DFT results

| Compound | Space group | experimental value | Theory | Remark | Result |
|---|---|---|---|---|---|
| C14H32B2MnO18 | P-1 | - | HSE06 | - | theoretical minimum direct band gap 3.53 eV |
| Bi₇O₅F₁₁ | C2 | band gap 4.05 eV (UV-vis diffuse reflectance) | HSE06 | it relaxed far from the starting structure | theoretical minimum direct band gap 5.34 eV |
| double perovskite Sr₂InTaO₆ | - | band gap 3.84 eV (powder, diffuse reflectance) | GW (G0W0@r²SCAN) | - | theoretical minimum direct band gap 6.58 eV; quasiparticle weight at the valence band maximum 0.77; quasiparticle weight at the conduction band minimum 0.82; theoretical band gap in the presence of spin-orbit coupling 6.43 eV; theoretical min. direct gap (incl. SOC) 6.52 eV |
| NaAgBiCl₅ | C2/c | - | r²SCAN+rVV10 | - | theoretical minimum direct band gap 3.33 eV; theoretical band gap in the presence of spin-orbit coupling 2.36 eV |
| Na₂CdTiF₈ | Cmmm | - | HSE06 | - | theoretical minimum direct band gap 5.60 eV; theoretical band gap in the presence of spin-orbit coupling 5.49 eV |
| AgCd₂InSe₄ | I4̄2m | - | HSE06 | - | theoretical minimum direct band gap 1.19 eV |
| Sc2O2Se | P-3m1 | - | HSE06 | - | theoretical minimum direct band gap 2.93 eV; theoretical band gap in the presence of spin-orbit coupling 1.96 eV |
| green phase Er211 | - | - | r²SCAN+D3 | 4f levels left out | theoretical minimum direct band gap 1.59 eV |
| TlBeCrS₃ | Cmcm | - | HSE06 | - | theoretical minimum direct band gap 1.83 eV; theoretical band gap in the presence of spin-orbit coupling 1.68 eV |
| orthorhombic copper germanate | - | CuGeO3 (dehydrated dioptase type, R-3): band gap 3.47 eV (powder, 300 K, UV-VIS reflectance) | HSE06 | - | theoretical minimum direct band gap 4.18 eV |
| CdS₂O₃·2H₂O | P2₁/c | - | HSE06 | - | theoretical minimum direct band gap 4.89 eV; theoretical band gap in the presence of spin-orbit coupling 4.82 eV |
| Tl₂VO₃ | Pnma | - | r²SCAN+U | - | theoretical minimum direct band gap 1.10 eV; theoretical band gap in the presence of spin-orbit coupling 0.97 eV |
| Li₂GdYF₈ | I4̄ | - | HSE06 | - | theoretical minimum direct band gap 10.15 eV |
| Ba9Sc2Hf6O23F2 | I4/mmm | - | HSE06 | - | theoretical minimum direct band gap 4.42 eV |
| Sc2GeI2 | R-3m | - | HSE06 | - | theoretical minimum direct band gap 1.18 eV; theoretical band gap in the presence of spin-orbit coupling 0.26 eV; theoretical min. direct gap (incl. SOC) 1.17 eV |
| ScSb3S6 | P21/m | - | r²SCAN+rVV10 | - | theoretical minimum direct band gap 0.96 eV; theoretical band gap in the presence of spin-orbit coupling 0.94 eV |
| LaBiOSeS | P4/nmm | band gap 0.5 eV (polycrystal, diffuse reflectance) | HSE06 | - | theoretical minimum direct band gap 1.06 eV |
| chalcostibite copper antimony disulfide | - | smallest direct gap 1.41 eV (orthorhombic chalcostibite, powder, UV-VIS-NIR diffuse reflectance) | HSE06 | - | theoretical minimum direct band gap 1.70 eV |
| CaPb₂SnBr₈ | P2/m | - | HSE06 | - | theoretical minimum direct band gap 3.47 eV; theoretical band gap in the presence of spin-orbit coupling 2.58 eV; theoretical min. direct gap (incl. SOC) 2.93 eV |
| Sr2Mn(BO3)2 | C2/m | - | HSE06 | - | theoretical minimum direct band gap 4.83 eV |
| Cs2InSn2Br7 | I4/mmm | - | r²SCAN+rVV10 | - | theoretical minimum direct band gap 1.14 eV; theoretical band gap in the presence of spin-orbit coupling 0.93 eV |
| SrNiS₂ | P4/nmm | - | HSE06 | - | theoretical minimum direct band gap 0.27 eV |
| Ca₃Ce₂ZrP₆ | C2/m | - | r²SCAN | - | theoretical minimum direct band gap 0.81 eV |
| Sr2CuSbS5 | Cmc21 | - | HSE06 | - | theoretical minimum direct band gap 0.50 eV; theoretical band gap in the presence of spin-orbit coupling 0.39 eV; theoretical min. direct gap (incl. SOC) 0.49 eV |